DFT results

Sr<sub>2</sub>SnTeSe<sub>5</sub> (No. 36); hybrid DFT (HSE06); calculated band-gap energy (incl. SOC): 0.00 eV
Ba5AlRu2O11 (Pnma); DFT (r2SCAN); E above hull: 0.0 meV per atom; cohesive energy per atom: 5.57 eV per atom; theoretical density: 6.01 g/cm³
NaReF6 (R-3m); PBEsol+SOC; largest on-site spin moment: 1.440 μ_B; maximum absolute local orbital moment: 0.654 μ_B
Y2ZnAl (P4/mmm); DFT-PBEsol; cell volume per atom: 22.3 Å^3/atom
ordered Mg<sub>0.2</sub>Cd<sub>0.8</sub>Cu (No. 123); DFT (r2SCAN); magnetic moment: 0.00 μB per atom
ZrW<sub>2</sub>Fe<sub>9</sub> (No. 166); DFT (r2SCAN); Zr magnetic moment: -0.46 μ_B; W magnetic moment: -0.12 μ_B
1T-SnS<sub>2</sub>; r2SCAN+rVV10; lattice thermal conductivity along the a axis at 300 K from the Boltzmann transport equation with r2SCAN: 16.15 W/mK; κ<sub>L</sub> along b at 300 K (r2SCAN, phonon BTE): 16.15 W/mK; c-axis phonon thermal conductivity κ<sub>ph</sub> at T = 300 K (Boltzmann transport equation, r²SCAN meta-GGA): 2.32 W/mK; mean free path above which phonons carry half of the heat at 300 K (Boltzmann transport, r²SCAN): 65.0 nm; direction-averaged phonon thermal conductivity of the isotopically pure crystal at 300 K from the Boltzmann transport equation with r2SCAN: 11.76 W/mK; four-phonon scattering fraction for heat-carrying modes at 300 K from the Boltzmann transport equation with r2SCAN: 4.0 % [lab value: SnS2 (P-3m1): thermal conductivity = 3.45 W/(m K) (nanostructure, 16 nm, in the basal plane, 295 K, microfabricated thermoelectric measurement platform)]
Ti2SSeTe2 (P3m1), -3.6% biaxial strain in the (0001) plane; r2SCAN+rVV10; lowest optical phonon frequency at Γ (imaginary shown as negative): 24.16 cm⁻¹